formula, symmetry, case, theory, result, experiment
yttrium bismuth iodide (Y2BiI2), "P-3m1, no. 164", -, r2SCAN+rVV10, transparency bandwidth above the lowest plasmon energy 0.05 eV; bandwidth of hyperbolic dispersion 0.84 eV; CIELAB chroma C*_ab 10; lightness index L* 54; a* (redness/greenness) -6; CIE b* 9, -
"650 °C-annealed MoSe2 with a MoTe2 content of 50% and niobium doping of 10^15.3 cm⁻³ (growth conditions: 675 °C, anion share 0.6, 10^−0.5 bar hydrogen)", -, -, VASP (PBEsol with hybrid band edges), log₁₀(p/cm⁻³) 15.29; thermal ionisation energy of the acceptor 0.128 eV; log10 dopant solubility [cm^-3] 20.90; dopant supersaturation -1.49 eV, -
barium scandium osmium oxide (Ba2ScOsO6), "R-3m, no. 166", -, r2SCAN, largest local moment 1.15 μB; magnetic polarization J 0.00 T, -
CaAs2O6, "P-31m, no. 162", -, PBE, theoretical density 4.42 g/cm³; formation energy with respect to competing phases -70 meV atom⁻¹; E_coh per atom 4.70 eV per atom, -
MgGeN2, P3m1, -0.8% biaxial strain in the (0001) plane, HSE06, calculated VBM–CBM gap 1.55 eV, "MgGeN2 (Pna21): band gap = 4.28 eV (film, optical transmittance)"
Mg-Cu compound MgCu2, "Fd-3m, no. 227", -, r2SCAN, r2SCAN resistivity of a square wire of width 8 nm at 300 K 14.8 uOhm cm, -
tantalum molybdenum sulfide (TaMoS4), "Pmmn, no. 59", "ultrathin sheet, 2-layer", LDA, cleaving energy 0.38 J m⁻², -
HfLuSbO6, "P-31c, no. 163", -, r2SCANh, calculated minimum vertical gap between the valence and conduction bands 4.95 eV; theoretical density 8.57 g/cm³, -
silver tantalum sulfide (AgTaS3), "Cmcm, no. 63", -, vdW-DF3-opt2, magnetic moment 0.00 μB/atom, -
Mg-Mn-Zn compound Mg3Mn2Zn3, "Pn-3m, no. 224", -, r2SCAN, theoretical density 4.82 g/cm³; formation energy with respect to competing phases 85 meV atom⁻¹; E_coh per atom 2.03 eV per atom; DOS at E_F 0.30 per eV per atom, -
calcium zinc phosphide (CaZn2P2), "P-3m1, no. 164", -, PBEsol, "min. optical phonon freq. at Γ (imag. as negative) 89.32 cm^-1; κ_l,avg (300 K) 6.787 W m-1 K-1; κ_L (⊥ c, 300 K) 7.709 W m-1 K-1; phonon thermal conductivity along the c-axis at 300 K 4.941 W m-1 K-1; direction-averaged lattice contribution to the thermal conductivity at 300 K with every element isotopically pure 7.008 W m-1 K-1", "thermal conductivity = 3.3 W/(m K) (295 K, experimental lattice thermal conductivity)"
LuHSe, "P-6m2, no. 187", -, HSE06, calculated minimum vertical gap between the valence and conduction bands 2.71 eV, -
thorium nitride iodide (ThNI), "P4/nmm, no. 129", -, r2SCAN+D4, electron density-of-states effective mass 1.17 m0; minimum energy separation to the next conduction band for states near the CBM 0.61 eV; electron effective mass in the lightest direction 0.58 m0; maximum directional electron effective mass 9.21 m0; splitting between the lowest and next conduction bands at the conduction band minimum 0.70 eV; valence-band DOS effective mass 5.86 m0, -
CeMgCoIn4, P4/mmm, -, r2SCAN, shear modulus 41.7 GPa; modulus of elasticity 102 GPa, -
apatite-type barium arsenate chloride, -, -, "r2SCAN, harmonic", band-edge frequency ratio f_upper/f_lower of the first phononic bandgap calculated with r2SCAN (1 if no gap exists) 1.51; highest phonon frequency calculated with r2SCAN 854 cm^-1; r2SCAN-calculated lowest optical vibrational frequency at Γ (minus sign for imaginary modes) 57 cm^-1; average vibrational frequency of Ba (r2SCAN) 99 cm^-1; r2SCAN rms vibrational amplitude of Ba per Cartesian direction at 298 K 0.095 Å; r2SCAN rms vibrational amplitude of Ba per Cartesian direction at 0 K 0.0384 Å, -
yttrium thallium carbide (Y2TlC), "P6_3/mmc, no. 194", -, r2SCAN+rVV10, ΔH_f -0.53 eV per atom, -
Heusler SnZrNi2, -, -, r2SCAN, theoretical density 8.85 g/cm³; formation energy with respect to competing phases 76 meV atom⁻¹; E_coh per atom 5.06 eV per atom; DOS at E_F 0.51 per eV per atom, "density = 8.82 g/cm³ (MnCu2Al type (Heusler), X-ray density, X-ray powder diffraction)"
β-elemental tin, -, -, r2SCAN, ΔH_f 0.13 eV per atom, "Sn (grey, Fd-3m): formation enthalpy = -2.09 kJ/mol (298 K, relative to white Sn)"
B4P2AsSb, "Pmm2, no. 25", +1% strain applied along the [001] axis, r2SCAN, strain energy 1.091 meV atom⁻¹; uniaxial stress (tension positive) 2.674 GPa, -
hafnium(IV) sulfide (HfS2), "I4_1/amd, no. 141", -, r2SCAN+rVV10, V/N 23.0 Å^3/atom, -
iron monosulfide (FeS), "R32, no. 155", "double counting: following, kelvin: 600", PBEsol+DMFT at 600 K, relative spectral weight of the magnetic ions at the poorer edge of that gap 0.0 %, -
Hf2CO, "R-3m, no. 166", -, PBEsol, electronic density of states near the Fermi level (within about 0.2 eV) 0.264 states/eV per atom; ⟨v_F⟩ 7.214 10⁵ m/s; Voigt–Reuss–Hill shear modulus 122.8 GPa; E_VRH 311.7 GPa; stiffness matrix element C11 404.1 GPa; stiffness matrix element C12 146.8 GPa, -
Ba2LiO2Br, "I4/mmm, no. 139", -, r2SCAN+rVV10, V/N 22.2 Å^3/atom, -
lithium carbide (LiC), "Immm, no. 71", ε_biax = -1.5% in the (100) plane, GLLB-SC, calculated smallest direct gap 5.982 eV, -
strontium indium phosphide (SrIn2P2), "P6_3/mmc, no. 194", -, r2SCAN, magnetic moment 0.00 μB/atom, -
potassium gold sulfide (KAuS2), "P4/mbm, no. 127", -, HSEsol, calculated minimum vertical gap between the valence and conduction bands 2.44 eV; theoretical density 5.14 g/cm³; formation energy with respect to competing phases -8 meV atom⁻¹, -
vanadium zirconium carbide (VZrC2), "P-6m2, no. 187", -, PBEsol, direction-averaged ρλ 17.65 10⁻¹⁶ Ω m²; ρ_0λ within the basal plane 28.37 10⁻¹⁶ Ω m²; out-of-plane (c-axis) ρλ product 10.05 10⁻¹⁶ Ω m²; Poisson's ratio (Voigt–Reuss–Hill average) 0.340, -
AlCa2SiH2, "R3m, no. 160", -, isotropic Eliashberg theory in r2SCAN, isotropic Eliashberg T_c 0.0 K, -
vacancy-ordered double perovskite thallium hexachlorozirconate, -, -, HSE06, calculated minimum vertical gap between the valence and conduction bands 4.71 eV, -
Sn4SeS7, P3m1, "sheet, 2 layers", MACE-MPA-0+D3(BJ) (machine-learned potential), cleaving energy 0.35 J m⁻², -
GaTeCl, Cmc21, -, r2SCAN+rVV10, lowest optical phonon frequency at Γ 61 cm^-1; highest zone-centre phonon wavenumber with the longitudinal-optical (LO) correction 374 cm^-1, -
lithium cerium nickel arsenide (LiCeNi4As4), "Pmma, no. 51", -, r2SCAN, magnetic moment 0.00 μB/atom, -